* La5NiSn2 (Pbam): r2SCAN energy above hull 0.0 meV/atom, cohesive energy 4.50 eV/atom, states at Fermi level 0.67 per eV per atom, unenhanced Sommerfeld coefficient 12.64 mJ/(mol K²), density 6.47 g/cm³, formation energy with spin-orbit coupling -0.649 eV/atom
* K4NpF10 (I4/m): r2SCAN energy above hull 19 meV/atom, cohesive energy 4.23 eV/atom, states at Fermi level 0.48 per eV per atom, unenhanced Sommerfeld coefficient 16.9 mJ/(mol K²), density 3.67 g/cm³, formation energy with spin-orbit coupling -3.149 eV/atom
* Sn3AuRh4Sr2 (P-4m2, no. 115): r2SCAN energy above hull 59 meV/atom, cohesive energy 4.45 eV/atom, states at Fermi level 0.41 per eV per atom, unenhanced Sommerfeld coefficient 9.8 mJ/(mol K²), density 8.69 g/cm³, formation energy with spin-orbit coupling -0.590 eV/atom
* Al2PtNiCo3Ti3 (Cm, no. 8), -3.6% uniaxial strain along [010], other dimensions held: PBEsol+DMFT electronic heat capacity coefficient γ 32.41 mJ/(mol K²)
* NiLa3Sr (Pm-3m, no. 221): r2SCAN energy above hull 139 meV/atom, cohesive energy 3.64 eV/atom, states at Fermi level 1.50 per eV per atom, unenhanced Sommerfeld coefficient 17.65 mJ/(mol K²), density 5.00 g/cm³
* Cr2CaCs3Br9 (P-3m1, no. 164): r2SCAN+U+rVV10 energy above hull 29 meV/atom, states at Fermi level 0.08 per eV per atom, unenhanced Sommerfeld coefficient 2.7 mJ/(mol K²), density 4.40 g/cm³
* Ag2ZnAl3 (P4/mmm): r2SCAN energy above hull 72 meV/atom, cohesive energy 2.96 eV/atom, states at Fermi level 0.29 per eV per atom, unenhanced Sommerfeld coefficient 4.14 mJ/(mol K²), density 6.20 g/cm³
* NbRuPd (Cmcm): r2SCAN energy above hull 63 meV/atom, cohesive energy 5.91 eV/atom, states at Fermi level 0.71 per eV per atom, unenhanced Sommerfeld coefficient 5.01 mJ/(mol K²), density 10.81 g/cm³
* Hf3Co6Ga2 (Im-3m): r2SCAN energy above hull 95 meV/atom, cohesive energy 5.15 eV/atom, states at Fermi level 1.10 per eV per atom, unenhanced Sommerfeld coefficient 28.5 mJ/(mol K²), density 11.07 g/cm³, formation energy with spin-orbit coupling -0.321 eV/atom
* Cs8Au5H (I-4): r2SCAN energy above hull 35 meV/atom, cohesive energy 2.05 eV/atom, states at Fermi level 0.95 per eV per atom, unenhanced Sommerfeld coefficient 31.4 mJ/(mol K²), density 5.55 g/cm³, formation energy with spin-orbit coupling -0.238 eV/atom
* PtNi2Al3 (P4/mmm): PBEsol+DMFT electronic heat capacity coefficient γ 5.646 mJ/(mol K²)
* Bi2Sn2InPt7 (I4/mmm, no. 139): r2SCAN energy above hull 91 meV/atom, cohesive energy 4.79 eV/atom, states at Fermi level 0.49 per eV per atom, unenhanced Sommerfeld coefficient 13.8 mJ/(mol K²), density 13.92 g/cm³, formation energy with spin-orbit coupling -0.291 eV/atom
* Bi2Au3Pd4 (C2/m, no. 12): r2SCAN energy above hull 59 meV/atom, cohesive energy 3.61 eV/atom, states at Fermi level 0.40 per eV per atom, unenhanced Sommerfeld coefficient 8.46 mJ/(mol K²), density 14.52 g/cm³, formation energy with spin-orbit coupling -0.083 eV/atom
* Ca2Ir2Al (Immm): r2SCAN energy above hull 0.0 meV/atom, cohesive energy 5.08 eV/atom, states at Fermi level 0.33 per eV per atom, unenhanced Sommerfeld coefficient 3.90 mJ/(mol K²), density 8.00 g/cm³, formation energy with spin-orbit coupling -0.663 eV/atom
* Co9SmSi4 (I4/mcm, no. 140): r2SCAN energy above hull 0.0 meV/atom, states at Fermi level 0.35 per eV per atom, unenhanced Sommerfeld coefficient 11.6 mJ/(mol K²), density 7.74 g/cm³, net moment without 4f moments 10.09 μB per formula unit [experiment: density = 7.553 g/cm³ (Ce2Ni17Si9 type, powder, X-ray density, X-ray Rietveld refinement)]
* Ti2TaNb (Cmcm): r2SCAN energy above hull 60 meV/atom, cohesive energy 5.88 eV/atom, states at Fermi level 1.24 per eV per atom, unenhanced Sommerfeld coefficient 11.72 mJ/(mol K²), density 8.66 g/cm³, formation energy with spin-orbit coupling 0.055 eV/atom
* VMg2CaF8 (Cmmm, no. 65): r2SCAN+U isochoric heat capacity (50 K) 35 J/(mol K), isochoric heat capacity (100 K) 107 J/(mol K), isochoric heat capacity (200 K) 206 J/(mol K), isochoric heat capacity (298 K) 250 J/(mol K), isochoric heat capacity (600 K) 286 J/(mol K), isochoric heat capacity (1000 K) 294 J/(mol K)
* In4Te3 (Pnnm, no. 58): a learned potential, harmonic, at constant volume, without any electrons' part, on a structure that the potential relaxed and DFT didn't harmonic heat capacity at 298 K by a learned potential 170.8 J/(mol K)
* Y2Ni2CGe2 (C2/m): PBEsol+DMFT electronic heat capacity coefficient γ 11.669 mJ/(mol K²)
* Ni2Co (C2/m, no. 12), -2% uniaxial strain along [010]: PBEsol+DMFT electronic heat capacity coefficient γ 58.11 mJ/(mol K²)
* Mo4CaBaO8 (Amm2, no. 38): PBEsol+DMFT electronic heat capacity coefficient γ 17.57 mJ/(mol K²)
* NiZrSi (Pnma, no. 62): r2SCAN energy above hull 0.0 meV/atom, cohesive energy 5.94 eV/atom, states at Fermi level 0.16 per eV per atom, unenhanced Sommerfeld coefficient 1.11 mJ/(mol K²), density 6.63 g/cm³
* Ir7Ni (Fm-3m), +3% uniaxial strain along [110], other dimensions held: PBEsol+DMFT electronic heat capacity coefficient γ 39.288 mJ/(mol K²)
* Ti5CoSe10 (P-1, no. 2): r2SCAN energy above hull 2 meV/atom, cohesive energy 4.55 eV/atom, states at Fermi level 0.38 per eV per atom, unenhanced Sommerfeld coefficient 14.4 mJ/(mol K²), density 5.42 g/cm³
* Pt3Rb2S4 (Fmmm, no. 69): r2SCAN+rVV10 isochoric heat capacity (50 K) 85.5 J/(mol K), isochoric heat capacity (100 K) 138.6 J/(mol K), isochoric heat capacity (200 K) 189.9 J/(mol K), isochoric heat capacity (298 K) 207.0 J/(mol K), isochoric heat capacity (600 K) 219.6 J/(mol K), isochoric heat capacity (1000 K) 223.2 J/(mol K)
* ZnPt3Rh4 (C2/m, no. 12): r2SCAN energy above hull 59 meV/atom, cohesive energy 5.16 eV/atom, states at Fermi level 1.28 per eV per atom, unenhanced Sommerfeld coefficient 24.08 mJ/(mol K²), density 15.46 g/cm³, formation energy with spin-orbit coupling -0.131 eV/atom
* PdPt4S8 (R-3m): r2SCAN energy above hull 89 meV/atom, cohesive energy 4.26 eV/atom, states at Fermi level 0.13 per eV per atom, unenhanced Sommerfeld coefficient 3.9 mJ/(mol K²), density 7.43 g/cm³, formation energy with spin-orbit coupling -0.379 eV/atom
* AuGe3Te4 (Amm2, no. 38): r2SCAN+rVV10 energy above hull 67 meV/atom, cohesive energy 3.26 eV/atom, states at Fermi level 0.32 per eV per atom, unenhanced Sommerfeld coefficient 6.08 mJ/(mol K²), density 7.66 g/cm³, formation energy with spin-orbit coupling 0.006 eV/atom
* perovskite NiLaO3 (R-3c, no. 167): r2SCAN+U energy above hull 0.0 meV/atom, states at Fermi level 0.13 per eV per atom, unenhanced Sommerfeld coefficient 1.55 mJ/(mol K²), density 7.16 g/cm³ [experiment: Sommerfeld coefficient = 11.7 mJ/(mol K²) (on a single crystal), density = 7.219 g/cm³ (rhombohedral)]
* FeOF (Pmn21, no. 31): r2SCAN+U vibrational entropy (50 K) 2.1 J/(mol K), vibrational entropy (100 K) 12.3 J/(mol K), vibrational entropy (200 K) 37.5 J/(mol K), vibrational entropy (298 K) 59.1 J/(mol K), vibrational entropy (600 K) 105.0 J/(mol K), vibrational entropy (1000 K) 141.6 J/(mol K)
* NaCuTiTeSe2 (P21/m): r2SCAN energy above hull 0.0 meV/atom, cohesive energy 3.82 eV/atom, states at Fermi level 0.18 per eV per atom, unenhanced Sommerfeld coefficient 2.52 mJ/(mol K²), density 5.21 g/cm³, formation energy with spin-orbit coupling -0.988 eV/atom
* RhZnSi2 (P4/nmm, no. 129), +4.5% uniaxial strain along [010]: PBEsol+DMFT electronic heat capacity coefficient γ 2.672 mJ/(mol K²)